We ran DFT (r2SCAN) on YTiNi [#129] and found that its ε″ (interband, 0.5 eV) is 34, its ε″ (interband, 0.75 eV) is 17, its ε″ (interband, 1 eV) is 21, its ε″ (interband, 1.25 eV) is 25, its ε″ (interband, 1.5 eV) is 24 and its ε″ (interband, 2 eV) is 17. We ran r²SCAN + SOC on YSb3S6 [#11] (remark: The undoped crystal's own electrons and holes change the coefficient by 10 μV/K or more up to 10¹⁸ per cm³ at 900 K, and the second set's often at heavier doping and lower temperature too. Those values hang on the gap, and on giving electrons and holes the same relaxation time. r2SCAN usually makes a gap too narrow. HSE06 gives these bands a gap of 1.49 eV) and found that its intrinsic electrical conductivity divided by the relaxation time at 600 K is 0.00020 ×10¹⁸ per Ω m s and its intrinsic electrical conductivity divided by the relaxation time at 900 K is 0.0098 ×10¹⁸ per Ω m s. We ran DFT (r2SCAN) on Fe4Rh2Ir3 [#12] and found that its N(EF) is 0.61 per eV per atom. We ran DFT (r2SCAN) on Cs3Ta5O14 [#157] and found that its energy above the convex hull is 122 meV/atom, its cohesive energy is 6.57 eV per atom, its ρ_calc is 6.01 g cm⁻³ and its E_form (SOC) is -2.860 eV per atom. We ran PET-OMat-S (machine-learned potential) on RuCu6Pd2 [#71] and found that its Hill shear modulus is 54.22 GPa, its aggregate Young's modulus Y (VRH) is 146.6 GPa, its Hill-averaged Poisson ratio is 0.352, its longitudinal sound speed in the polycrystalline material is 4.883 km s⁻¹, its aggregate shear-wave velocity VS is 2.335 km s⁻¹ and its Debye temperature from elastic constants is 333.4 K. When Ba2Sc2O5 [#55] is calculated with DFT (r2SCAN), the vibrational free energy F_vib at T = 50 K is 53 meV/atom, the vibrational free energy F_vib at T = 100 K is 51 meV/atom, the vibrational free energy F_vib at T = 200 K is 39 meV/atom, the vibrational free energy F_vib at T = 298 K is 19 meV/atom, the vibrational free energy F_vib at T = 600 K is -83 meV/atom and the vibrational free energy F_vib at T = 1000 K is -274 meV/atom. When RbPuS4 [#125] is calculated with r²SCAN shifted to the HSE06 gap, the calculated absorption edge offset above Eg is 0.09 eV, the absorption threshold for vertical transitions at α = 10 μm⁻¹ is 2.20 eV, the absorption coefficient at 589 nm from direct transitions is 0.00 per μm and the ideal PCE at 0.5 μm absorber thickness (direct transitions only) is 17.9 %. We ran DFT (r2SCAN) on MnPd2Cu [#225] (remark: metallic, and in good metals electrons carry most of the heat) and found that its Pugh's ductility index (B/G) is 2.99, its speed of longitudinal sound waves is 4.79 km s⁻¹, its transverse sound velocity is 2.30 km s⁻¹, its average speed of sound is 2.59 km s⁻¹, its Debye characteristic temperature is 320 K and its κL,min is 0.90 W/(m·K). We ran HSE06 + SOC on electrons in the conduction band of HfGeTe [#129] and found that its S (900 K, doping 1e+21 cm⁻³) is 2 μV/K. When Ba2MnIrO6 [#225] is calculated with r²SCAN+U (remark: without LO-TO splitting), the ω_max(Γ) is 665 1/cm. We ran DFT (r2SCAN) on GdFeO3-type SrRuO3 and found that its G is 77 GPa. As measured, SrRuO3 (Pnma) has a shear modulus of 60.1 GPa (sound velocities). When a hydrogen interstitial in 2H-GaS is calculated with hybrid DFT (HSE06), the (+1/-1) level relative to the valence band maximum is 1.32 eV and the (+1/-1) level's depth below the conduction band minimum is 1.01 eV. When the 121Sb Mössbauer spectrum of Ti2Ni9Sb [#123] is calculated with DFT (r2SCAN), the isomeric shift of Sb referred to InSb is 3.07 mm/s, the electric quadrupole interaction parameter eQV_zz for antimony is -2.05 mm/s, the principal EFG component Vzz at the Sb site is 4.67 ×10²¹ V/m² and the η of the EFG at Sb is 0.00. When BiMgO(PO4) [#14] is calculated with DFT (r2SCAN), the average on-site force constant of Bi is 223 N/m, the average on-site force constant of Mg is 157 N/m, the average on-site force constant of P is 990 N/m and the average on-site force constant of O is 302 N/m. We ran r²SCAN+rVV10 on Pb2S [P-3m1] and found that its ρ_calc is 9.14 g cm⁻³, its E_hull (compound itself excluded from the hull) is 218 meV/atom, its cohesive energy is 3.32 eV per atom and its N(EF) is 0.51 per eV per atom. We ran r²SCAN+rVV10 on stibnite Sb2S3 [#62] (calculated at 300 K) and found that its median heat-carrier MFP is 14 nm, its median group speed of heat-conducting phonon modes is 1.8 km s⁻¹ and its median phonon scattering time for heat-carrying modes is 8.6 ps. When a (101)-oriented In3Sb2Te surface [#71] is calculated with r²SCAN+rVV10, the surface energy per unit area is 0.51 J/m2. We ran GW (G₀W₀@r²SCAN) on Ca6PdO8 [#225] and found that its calculated minimum direct band gap is 3.71 eV, its Z(VBM) is 0.75, its Z(CBM) is 0.78, its calculated fundamental gap including spin–orbit effects is 3.66 eV and its calculated minimum vertical band gap in the presence of SOC is 3.66 eV. We ran DFT (r2SCAN) on Ca2HfTiAs4 [#10] and found that its G is 50.8 GPa, its modulus of elasticity is 125 GPa, its Poisson's ratio (μ) is 0.23, its ρ_calc is 5.72 g cm⁻³, its modulus of hydrostatic compression is 77.9 GPa and its universal anisotropy index (5G_V/GR + KV/KR − 6) is 0.73. We ran r²SCAN with HSE06 band edges on a substitutional vanadium impurity at the molybdenum site in scheelite-type BaMoO4 and found that its ZPL energy for electron capture by the 0 charge state is 3.63 eV, its dFC (electron capture, initial charge state 0) is 0.98 eV, its average phonon energy for electron capture in charge state 0 is 59 meV, its lower-bound estimate of the Huang–Rhys parameter S for electron trapping in charge state 0 is 16.5, its classical energy barrier to non-radiative electron capture by the defect in charge state 0 is 1.79 eV and its luminescence peak if a centre of charge 0 captures an electron radiatively is 2.65 eV. We ran r²SCAN+rVV10 on FrAm2Cl8 [#12] and found that its N(EF) is 0.64 per eV per atom. We ran r²SCAN+D3(BJ) on Lu2BrClI4 [#6] and found that its calculated bandgap is 2.89 eV. When SrMgS4 [#23] is calculated with DFT (PBEsol), the B0 is 51 GPa. When MgZn7O8 [#8] ((100) in-plane biaxial strain of +1.6%) is calculated with vdW-DF-C09, the conduction-band effective mass is 0.18 m_e. We ran r²SCAN + SOC on LiSc(CN2)2 [Pbcn] and found that its VB spin splitting is 0.00 meV, its valence-band linear Rashba/Dresselhaus spin-splitting coefficient is 0.00 eV Å, its spin splitting ΔCB is 0.00 meV and its linear spin-splitting coefficient of the conduction band is 0.00 eV Å. When Rb3NpSb3Se8 [#166] is calculated with r²SCAN+rVV10 shifted to the HSE06 gap, the refractive index extrapolated to infinite wavelength is 2.86, the ε∞ is 8.15, the refractive index at 589 nm is 3.33, the optical birefringence (λ → ∞) is 0.392, the birefringence at a wavelength of 589 nm is 0.657 and the absorption threshold for vertical transitions at α = 1 μm⁻¹ is 1.91 eV. When Ta2NbRu3 [#51] is calculated with DFT (r2SCAN), the DOS at EF with SOC is 0.51 per eV per atom and the cohesive energy Ec including the spin-orbit interaction is 6.96 eV per atom. When Mn(PO4)F [#2] is calculated with r²SCAN+U, the B0 is 81 GPa. When a substitutional palladium impurity at the gold site in AuAg2Sn [#119] (1/8 substitution) is calculated with HSE12s, the density of electronic states g(E) within roughly 0.4 eV on either side of the Fermi level is 0.200 states/eV per atom. When W4Cr3 [P6/mmm] is calculated with DFT (r2SCAN), the principal EFG component Vzz at the Cr site is -3.09 ×10²¹ V/m², the η of the EFG at Cr is 0.79, the Cr quadrupolar coupling magnitude is 11.2 MHz and the max. NQR freq. (Cr) is 6.17 MHz. When a substitutional arsenic impurity at the silicon site in amorphous O63.64La18.18Si18.18 (site-averaged) is calculated with hybrid DFT (HSE06) (remark: this method failed its lab check; a learned potential made the glass), the effective electron–electron correlation energy U (charge state 0) is -1.56 eV. We ran r²SCAN and r²SCAN+rVV10 on Bi2GeS4 [#62] and found that its ωLO,max is 315 1/cm.